Computed values

r²SCAN+rVV10 shifted to the HSE06 gap gives Te2I2Br2 (P1) a static refractive index n(0) of 2.97, a high-frequency dielectric constant of 8.80, an index of refraction at 589 nm of 4.32, a birefringence Δn at long wavelengths of 0.671, an optical birefringence at 589 nm of 2.225 and a direct optical absorption onset E$_{onset}$ at 1 μm⁻¹ of 1.90 eV. the RPA on formation and cohesion (on r²SCAN's orbitals) gives orthorhombic Ir$_{2}$SiY$_{2}$ (#71) an E$_{f}$ (RPA) of -0.96 eV atom⁻¹ and an atomisation energy per atom within the random phase approximation (RPA) of 6.46 eV atom⁻¹. r2SCAN meta-GGA predicts that a dilute Cu dopant in cubic Pd$_{2}$SnY (#225) (remark: it replaces Y) has a ΔH$_{soln}$ (at solute saturation) of 0.39 eV and a volume change of the host lattice of -11.1 Å³ per solute atom. r²SCAN+rVV10 gives BiAs (R3m) a computed band gap E$_{g}$ of 0.0 eV. r²SCAN+U predicts that orthorhombic GaLiO$_{4}$Ti (#74) has a computed minimum direct band gap of 3.48 eV. r2SCAN meta-GGA predicts that tetragonal CaRhSc (#129) has an unscreened plasma energy of the conduction electrons of 2.63 eV, a lowest principal unscreened plasma frequency of 2.47 eV, a lowest plasmon energy of 10.25 eV, a negative of the ratio of the real to the imaginary part of the permittivity at 633 nm of 0.39, a fraction of incident sunlight absorbed by an opaque specimen of 45 % and a light transmittance τ$_{v}$ of a 10 nm layer of 42 %. r²SCAN+rVV10 with HSE06 band edges predicts that F$\bar{4}$3m NdPdBi(110) contacted by P6$_{3}$/mmc Zn(0001) (remark: this method failed a lab check: a barrier's change between two metals on one substrate; 4f levels left out) has a Φ$_{Bn}$ of 0.246 eV and a Φ$_{Bp}$ of -0.0327 eV. r2SCAN meta-GGA predicts that orthorhombic CsRbSe$_{3}$ (#36) has a band gap E$_{g}$ neglecting spin-orbit coupling (r2SCAN) of 1.08 eV. r2SCAN meta-GGA gives hexagonal As$_{2}$GaTi$_{6}$ (#189) an Im ε$_{inter}$ at ħω = 3 eV of 17 and an Im ε$_{inter}$ at ħω = 5 eV of 8.5. HSE06 hybrid DFT predicts that KSr2Ta3O10 (P4/mmm) has a computed band gap E$_{g}$ of 3.6 eV. r2SCAN meta-GGA gives tetragonal CuLiO (#139) a formation enthalpy of -1.3 eV atom⁻¹. Experiment gives it a formation enthalpy of -391.9 kJ/mol (powder, 298 K, oxide melt drop solution calorimetry). HSE06 hybrid DFT predicts that orthorhombic BaO$_{5}$Sn$_{2}$ (#64) has a formation enthalpy of -1.9 eV atom⁻¹.